{"formula": "B4Zr3", "sg": "Immm", "case": "(010) face, 8.8 Å film", "xc": "PBEsol", "density of states within about 0.2 eV of the Fermi energy [states/eV per atom]": 0.498}
{"formula": "AsAu3Te4", "sg": "I-42m", "xc": "HSE06", "density of states within about 0.2 eV of the Fermi energy [states/eV per atom]": 0.224}
{"formula": "Sb6Sc5Zr", "sg": "C2/m", "case": "(010) face, 6.1 Å film", "xc": "PBEsol", "density of states within about 0.2 eV of the Fermi energy [states/eV per atom]": 0.630}
{"formula": "YCo5", "sg": "P6/mmm", "case": "+2% uniaxial strain along [11-20]", "xc": "PBEsol", "density of states within about 0.2 eV of the Fermi energy [states/eV per atom]": 1.579, "spin polarisation near the Fermi level [%]": -76.84, "largest local magnetic moment (spin contribution) [μB]": 1.480, "E_strain [meV/atom]": 2.260, "stress along the uniaxial loading direction (positive for tension) [GPa]": 2.826, "experimental value": "unstrained YCo5 (P6/mmm): ordered moment = 1.77 μB (for Co, polarized neutron diffraction)"}
{"formula": "ordered Y2In1.5Ga0.5Se", "sg": "Pm", "xc": "HSE06", "density of states within about 0.2 eV of the Fermi energy [states/eV per atom]": 0.194}
{"formula": "Ba2NiPt", "sg": "R3m", "xc": "HSE06", "density of states within about 0.2 eV of the Fermi energy [states/eV per atom]": 0.436, "spin polarisation near the Fermi level [%]": -22.90, "largest local magnetic moment (spin contribution) [μB]": 0.580}
{"formula": "AlCNb2", "sg": "R3m", "xc": "HSE06", "density of states within about 0.2 eV of the Fermi energy [states/eV per atom]": 0.322, "mean Fermi velocity ⟨vF⟩ [10⁵ m/s]": 5.931}
{"formula": "In2La2Pd", "sg": "C2/m", "xc": "optPBE-vdW", "density of states within about 0.2 eV of the Fermi energy [states/eV per atom]": 0.808}
{"formula": "RuTi3", "sg": "Immm", "case": "+2% biaxial strain in the (001) plane", "xc": "HSE06", "density of states within about 0.2 eV of the Fermi energy [states/eV per atom]": 0.728, "mean Fermi velocity ⟨vF⟩ [10⁵ m/s]": 3.160, "E_strain [meV/atom]": 11.90, "average in-plane stress (σxx + σyy)/2 (tensile > 0) [GPa]": 5.865}
{"formula": "CaAg2Ge2", "sg": "I4/mmm", "case": "+1.5% biaxial strain in the (001) plane", "xc": "r2SCAN", "density of states within about 0.2 eV of the Fermi energy [states/eV per atom]": 0.284, "E_strain [meV/atom]": 2.736, "average in-plane stress (σxx + σyy)/2 (tensile > 0) [GPa]": 1.475}
{"formula": "HgSbAs", "sg": "R3m", "xc": "TM", "density of states within about 0.2 eV of the Fermi energy [states/eV per atom]": 0.236, "mean Fermi velocity ⟨vF⟩ [10⁵ m/s]": 6.331}
{"formula": "C40 Si2V", "case": "(11-20) face, 9.8 Å film", "xc": "r2SCAN", "density of states within about 0.2 eV of the Fermi energy [states/eV per atom]": 0.588}
{"formula": "Au", "case": "-1.5% biaxial strain in the (111) plane", "xc": "LDA", "density of states within about 0.2 eV of the Fermi energy [states/eV per atom]": 0.278, "mean Fermi velocity ⟨vF⟩ [10⁵ m/s]": 13.56, "Drude plasma energy ħω_p averaged over directions [eV]": 9.061, "in-plane Drude plasma frequency [eV]": 9.117, "ωp ∥ c [eV]": 8.950, "direction-averaged ρλ [10⁻¹⁶ Ω m²]": 8.226, "experimental value": "unstrained Au (Fm-3m): plasma energy = 9.03 eV (Drude fit by eye to infrared optical constants), plasma energy = 8.7 eV, plasma energy = 9.1 eV (Drude plasma energy)"}
{"formula": "CdNiPbRh", "sg": "F-43m", "xc": "LDA", "density of states within about 0.2 eV of the Fermi energy [states/eV per atom]": 0.750, "mean Fermi velocity ⟨vF⟩ [10⁵ m/s]": 4.673}
{"formula": "AgCu", "sg": "P6_3/mmc", "xc": "optB88-vdW", "density of states within about 0.2 eV of the Fermi energy [states/eV per atom]": 0.272, "mean Fermi velocity ⟨vF⟩ [10⁵ m/s]": 8.509}
{"formula": "Hf5Se4", "sg": "I4/m", "xc": "PBEsol+SOC", "remark": "doubtful", "density of states within about 0.2 eV of the Fermi energy [states/eV per atom]": 0.436}